DFT results

compound; space group; case; theory; average volume per atom [A^3/atom]; experimental value
trigonal Nd2O3; P-3m1, No. 164; -; r2SCAN; 15; Nd2O3 (P321): volume = 15.35 Å³/atom (diffraction)
K4Ag2O; I4/mmm; -; r2SCAN+rVV10; 33; -
triclinic ReHg3O6; P-1, No. 2; -; r2SCAN+rVV10; 18; -
nitratine (NaNO3); R-3c, No. 167; pressurized to 5 GPa; PBEsol; 11; NaNO3 (R-3c) at ambient pressure: volume = 12.28 Å³/atom (diffraction)